{"formula": "Bi2CoIrSe2", "sg": "P2_1", "xc": "a Pourbaix diagram (r2SCAN+rVV10, with tabulated energies of ions and oxides)", "largest share of its atoms other than O and H that dissolve or leave as gas at pH 7 from −0.7 to 0.7 V [%]": 50, "volume of the solids with oxygen that it turns into where it is least stable at pH 7 from −0.7 to 0.7 V, over its own": 1.0, "largest driving force to decompose in water at pH 7 from −0.7 to 0.7 V [eV per atom]": 0.60}